DFT results

r2SCAN+rVV10 predicts that La<sub>3</sub>TiSb<sub>5</sub>(0001) in P6<sub>3</sub>/mcm (half a plane of TiSb<sub>2</sub> termination above La<sub>3</sub>Sb<sub>3</sub>) has a tensile surface stress averaged over directions of 0.1 N/m. r2SCAN+rVV10 predicts that CsRb<sub>3</sub>K<sub>4</sub>Br<sub>8</sub> in R-3m has an energy above hull of 14 meV/atom, a cohesive energy of 3.15 eV/atom and a density of 3.21 g/cm³. r2SCAN+rVV10 with HSE06 band edges predicts that a cubic TiW(100) [bcc (100)] contact to tetragonal BaZrN<sub>2</sub>(001) (remark: this method failed a lab check: a barrier's change between two metals on one substrate) has an electron barrier of -0.05 eV and a hole barrier of 2.03 eV. r²SCAN predicts that zircon-type ScVO4 in I41/amd (at 4 GPa) (remark: without LO-TO splitting) has a highest zone-center phonon of 960 cm-1. As measured, ScVO4 (I41/amd) at ambient pressure has a highest zone-centre phonon of 914.2 cm⁻¹ (powder, Raman). GGA-PBEsol predicts that Ba<sub>2</sub>Cu<sub>3</sub>AgO<sub>4</sub> in C2/m (uniaxial strain ∥ [010]: -1%) has a lowest optical phonon at the zone centre (negative if imaginary) of 22.99 cm⁻¹, a mean electronic relative permittivity of 6.265 and a long-wavelength refractive index (mean over directions) of 2.503. r2SCAN+rVV10 predicts that C<sub>13</sub>H<sub>23</sub>BN<sub>2</sub> in P2<sub>1</sub> has an electrons per atom (filled shells, C 2p) of 3.0, a band centre from the valence band top (filled shells, C 2p) of -4.76 eV, an electrons per atom (filled shells, H 1s) of 0.7, a band centre from the valence band top (filled shells, H 1s) of -5.18 eV, an electrons per atom (filled shells, B 2p) of 2.3 and a band centre from the valence band top (filled shells, B 2p) of -2.30 eV. r2SCAN+rVV10 predicts that Cu<sub>2</sub>ZnGeTe<sub>3</sub>S(10-1) in Cm (Ge termination above Cu<sub>2</sub>Zn and, on the other side, Te<sub>2</sub>S termination above Te) has a mean surface energy of 0.52 J/m² and a mean tensile surface stress averaged over directions of 0.4 N/m. r²SCAN predicts that PtAgAu<sub>3</sub> in C2/c has a states at the Fermi level of 0.28 per eV per atom.